Calculated properties

* Sr2Cu4GeSi3 in P-4m2, tetragonal: HSE06 computed band gap E_g 0.00 eV
* YSn2Bi in P4/mmm, tetragonal: HSE06 computed band gap E_g 0.00 eV
* NbVW4Mo2 in P-4m2, tetragonal: r²SCAN computed band gap E_g 0.00 eV
* CaCuO2 in Cmmm, orthorhombic: HSE06 computed band gap E_g 0.93 eV; vs experiment: CaCuO2 (P4/mmm): band gap = 1.5 eV
* Ga2SeTe2 in Imm2, orthorhombic: GLLB-SC computed band gap E_g 2.05 eV; vs experiment: Ga2SeTe2 (defect zincblende with ordered vacancy planes, F-43m): band gap = 1.22 eV (optical transmission and reflectance)
* OsRuSb4 in P2/m, monoclinic: GW (G0W0 from HSE06) computed band gap E_g 0.80 eV
* La2OBr3 in C2/m, monoclinic: HSE06 computed band gap E_g 1.48 eV
* SbSe2 in P-3m1, trigonal: r2SCAN+D3(BJ) computed band gap E_g 0.00 eV
* Sr2Bi2Ti2OF2 in I4/mmm, tetragonal: HSE06 computed band gap E_g 0.00 eV
* Ag6In in C2/m: HISS computed band gap E_g 0.00 eV
* C15H14N2O2S in P-1: HSE06 computed band gap E_g 3.10 eV
* cadmoindite (cadmium indium sulfide): HSE06 computed band gap E_g 2.24 eV; vs experiment: band gap = 2.2 eV (single crystal, 0 K, electrical measurements)
* Na2In2SiS6 in Cc, monoclinic, geometry optimized with r2SCAN: B3LYP computed band gap E_g 3.73 eV; vs experiment: band gap = 3.27 eV (monoclinic)
* AcHSe in P63/mmc, hexagonal: HSE06 computed band gap E_g 3.26 eV
* MgGa2SiN4 in Pmn21, orthorhombic: HSE06 computed band gap E_g 4.49 eV
* Ca2CdZnSe2S2 in Pm, 2 + 2 superlattice: PBEsol computed band gap E_g 1.59 eV
* 3R-copper aluminum oxide: HSE06 computed band gap E_g 3.50 eV
* Tl4PbTe3 in I4/mcm, tetragonal, at the r2SCAN+rVV10 geometry: HSE06 computed band gap E_g 0.37 eV; vs experiment: band gap = 0.19 eV (tetragonal, single crystal, ellipsometry / UV-vis diffuse reflectance)
* Sr3Pd2Al2 in Pbcm, orthorhombic: r²SCAN computed band gap E_g 0.00 eV
* La8ZrTi7Sb8O48 in P312, trigonal: HSE06 computed band gap E_g 4.76 eV
* Na10CaSn12 in I-43m, cubic: HSE06 computed band gap E_g 1.03 eV
* SrCa5O6 in C2/m, monoclinic: GW (G0W0 from r2SCAN) computed band gap E_g 6.30 eV
* Cu2FeAl in Fm-3m: PBEsol+DMFT (remark: not the ground state) computed band gap E_g 0.00 eV
* Cu12Hg5CdIn11BS30 in P1, triclinic: r2SCANh computed band gap E_g 0.79 eV